First-principles data

When Li2MgGeSe3S in P1 is calculated with PBEsol, the volume per atom is 23.1 A^3/atom.
When monoclinic La4IrPd2 in C2/m, #12 is calculated with r2SCAN, the n(Pd 4d) per atom summed over filled states is 9.2 and the occupied Pd 4d band center relative to the Fermi level is -3.42 eV.
When tetragonal Cu2CoSiS4 in I-42m, #121 is calculated with r2SCAN, the ab-plane effective electron mass is 3.3 m_0 and the electron m* (∥ c) is 3.0 m_0.
When tetragonal FeRuNi2Au4 in P4mm, #99 (1:1 superlattice) is calculated with PBEsol, the ΔEf is 0.13 eV per atom.
When monoclinic Cu3Ag2In in C2, #5 is calculated with PBEsol, the theoretical density is 9.809 g/cm3, the avg. NN distance rNN is 2.567 angstrom, the unit-cell edge length a is 9.119 angstrom, the b-axis length is 4.436 angstrom, the c is 5.301 angstrom and the conventional-cell β is 124.6 degrees.
When cubic HfNiBi in F-43m, #216 (+3% isotropic strain within the (110) plane) is calculated with r2SCAN, the lowest zone-centre optic mode frequency (negative when imaginary) is 114.7 1/cm.
When monoclinic C2H5N7O4 in P2_1/c, #14 (at p = 0.5 GPa) is calculated with rVV10, the volume per atom is 9.1 A^3/atom. In the lab, C2H5N7O4 (P21/c) at ambient pressure shows a volume of 9.37 Å³/atom (153 K, diffraction).
We ran r2SCAN+U on perovskite rubidium copper trifluoride in I4/mcm, #140 and found that its volume per atom is 14.2 A^3/atom.
When the rhombohedral Ta4Mo3 (11-20) surface in R3m, #160 (9.1 Å thick film) is calculated with r2SCAN, the avg. NN distance rNN is 2.690 angstrom, the z_max − z_min of the slab's atomic positions is 6.921 angstrom and the shortest nearest-neighbor distance is 2.638 angstrom.
When trigonal CuAuNiSn2 in P3m1, #156 is calculated with HSE06, the D(E) averaged from about 0.2 eV below to about 0.2 eV above EF is 0.237 states/eV per atom, the arithmetic mean of the Voigt and Reuss shear moduli is 39.86 GPa, the VRH-averaged elastic modulus E is 106.6 GPa, the C11 is 159.9 GPa, the C12 is 91.11 GPa and the C13 is 68.72 GPa.
When a missing Cl atom (V_{Cl}) in orthorhombic CuHgSCl in Pmma, #51 (Wyckoff 2e, x = 0.25, y = 0, z = 0.06) is calculated with DD-RSH-CAM, the (+/-) defect level above the top of the valence band is 1.90 eV and the (+/-) defect level below the bottom of the conduction band is 1.01 eV.
We ran r2SCAN on orthorhombic Ca3InN3 in Cmcm, #63 (remark: without LO-TO splitting) and found that its ω_max(Γ) is 590 1/cm.
We ran r2SCAN+rVV10 on a CaF2-type NiSi2(111)/hexagonal Hf(10-10) junction, lattice match 4 and found that its work of separation is 3.66 J/m2, its closest atomic contact across the interface is 2.59 angstrom and its contact potential across the interface is 0.557 eV.
When orthorhombic WFeB in Pnma, #62 is calculated with r2SCAN + SOC, the μ_orb of W (spins ∥ b) is -0.008 μ_B, the μ_orb of Fe (spins ∥ b) is 0.112 μ_B, the m_orb(W) for M ∥ c is -0.001 μ_B and the m_orb(Fe) for M ∥ c is 0.090 μ_B.
When an orthorhombic CuTe(001)/tetragonal AgGaS2(110) junction is calculated with r2SCAN+rVV10 (remark: this method failed a lab check: work of separation), the work of separation is 0.24 J/m2.
We ran r2SCAN+rVV10 on tetragonal barium hydride bromide (BaHBr) in P4/nmm, #129 and found that its electron band mass is 0.52 m_0.
We ran PBEsol on trigonal Pd2PTe3 in P-3m1, #164 and found that its volume per atom is 22.1 A^3/atom.
We ran r2SCAN on cubic BiRhTe in P2_13, #198 and found that its incompressibility is 103 GPa.
When monoclinic HfZrTiPd4As4 in Pm, #6 is calculated with r2SCAN, the Pd–As nearest-neighbor distance is 2.43 angstrom, the Zr–As nearest-neighbor distance is 2.66 angstrom, the Ti–As nearest-neighbor distance is 2.67 angstrom and the Hf–As nearest-neighbor distance is 2.73 angstrom.
We ran HSE06 on alpha-niobium dioxide and found that its theoretical direct band gap is 1.60 eV, its theoretical density is 5.94 g/cm3 and its energy above the lowest-energy combination of other phases is -11 meV atom⁻¹. As measured, it has a density of 5.9 g/cm³ (single crystal, 293 K).
We ran diffusion Monte Carlo on cohesion (with LDA's fixed nodes) on rhombohedral Y3ScO6 in R-3, #148 and found that its cohesive energy E_coh from diffusion quantum Monte Carlo is 7.36 eV per atom.
We ran r2SCAN+rVV10 on P63/mmc Ru(0001) on I41md NbAs(103) and found that its work of separation is 3.58 J/m2, its closest atomic contact across the interface is 2.40 angstrom and its contact potential across the interface is 0.308 eV.
We ran r2SCAN on tetragonal MgRh3In2 in P4/mmm, #123 and found that its worst-axis resistivity scaling figure of merit ρ0 × λ is 23.8 ×10⁻¹⁶ Ω m².
We ran r2SCAN on orthorhombic HfAgAu2 in Pmmn, #59 and found that its volume per atom is 18.0 A^3/atom.